{"compound": "BaLa3Al8", "space_group": "P3m1", "method": "HSE06", "remark": "doubtful: it includes the strain energy of another functional's geometry", "formation energy per atom [eV per atom]": -0.44}
{"compound": "NbSb", "space_group": "P213", "method": "r²SCAN", "Nb-site Vzz [×10²¹ V/m²]": 1.67, "EFG asymmetry (Nb)": 0.00, "magnitude of CQ(Nb) [MHz]": 12.9, "highest zero-field quadrupole resonance frequency of the Nb nuclei [MHz]": 2.15, "Sb-site Vzz [×10²¹ V/m²]": -8.71, "EFG asymmetry (Sb)": 0.00}
{"compound": "SrVO2(SeO3)F", "space_group": "Pbca", "system": "Cl at the O position (Cl_O), site 8c at 0.13 0.61 0.39", "method": "r2SCAN with HSE06 band edges", "emission bandwidth at 300 K for hole capture by a center of charge 0 [eV]": 0.72}
{"compound": "AgHg2BSe4", "space_group": "I-4", "system": "mobile electrons", "method": "HSE06 + spin-orbit coupling", "maximum S²σ/τ at 900 K for abs(S) ≥ 100 μV/K [×10¹⁰ W/(m K² s)]": 5.9}
{"compound": "Pb27AuTi2O33", "space_group": "P1", "method": "r2SCAN+rVV10", "bulk elastic modulus [GPa]": 35}
{"compound": "Sr2SnO4", "space_group": "Pbam", "system": "temperature: 300", "method": "r²SCAN", "lattice thermal conductivity κL in the c direction at 300 K from the phonon BTE with the r2SCAN functional [W/(m·K)]": 11.93}
{"compound": "LaNiPdZn", "space_group": "R3m", "method": "r²SCAN", "real part of the dielectric constant at a wavelength of 633 nm": -5.0, "absorptive part ε2 of the complex permittivity for 633 nm light": 21}
{"compound": "CrNi5P", "space_group": "P4/mmm", "method": "r²SCAN", "C11 [GPa]": 279, "C12 [GPa]": 179, "C13 [GPa]": 147, "C33 [GPa]": 291, "C44 [GPa]": 98.4, "C66 [GPa]": 108}
{"compound": "Ba3In4O9", "space_group": "R32", "method": "r²SCAN", "average QTAIM atomic volume of Ba [Å³]": 24.2, "average QTAIM atomic volume of In [Å³]": 12.0, "average QTAIM atomic volume of O [Å³]": 14.0}
{"compound": "Sr2Sb2O2Te3", "space_group": "C2/m", "method": "r2SCAN+rVV10", "modulus of rigidity (G) [GPa]": 20.4, "Young's modulus [GPa]": 52.0, "Poisson's ratio": 0.27, "density ρ [g cm⁻³]": 5.71, "K [GPa]": 36.5, "universal anisotropy index A^U": 0.94}
{"compound": "Tl2CaUTe4", "space_group": "P2/m", "method": "r2SCAN+rVV10", "Ca-site Vzz [×10²¹ V/m²]": 0.44, "EFG asymmetry (Ca)": 0.36, "magnitude of CQ(Ca) [MHz]": 0.431, "highest zero-field quadrupole resonance frequency of the Ca nuclei [MHz]": 0.091}
{"compound": "CsCl-type CsI", "space_group": "Pm-3m", "method": "PBE0", "computed energy gap [eV]": 5.40, "experiment": "band gap = 6.14 eV (9 K, three-photon spectroscopy)"}
{"compound": "Ba2LiAg3In4", "space_group": "P-4m2", "method": "r²SCAN", "R at 589 nm [%]": 63.79, "real refractive index (589 nm)": 1.699, "k at 589 nm": 3.389, "real refractive index (193 nm)": 0.826, "k at 193 nm": 1.576}
{"compound": "ThCu2P2(0001)/rhombohedral alumina(0001)", "method": "r2SCAN+rVV10 with HSE06 band edges", "valence band step from Al2O3 to ThCu2P2 [eV]": 2.51, "conduction band step from Al2O3 to ThCu2P2 [eV]": -5.34}
{"compound": "RbSnICl2", "space_group": "P21/m", "method": "r2SCAN+rVV10", "electron mass parallel to the a-axis [m_e]": 0.12, "effective mass of electrons along the crystallographic b axis [m_e]": 2.6}
{"compound": "ZrNiIn5", "space_group": "P4/mmm", "method": "r²SCAN", "magnitude of CQ(Ni) [MHz]": 1.64, "highest zero-field quadrupole resonance frequency of the Ni nuclei [MHz]": 0.820}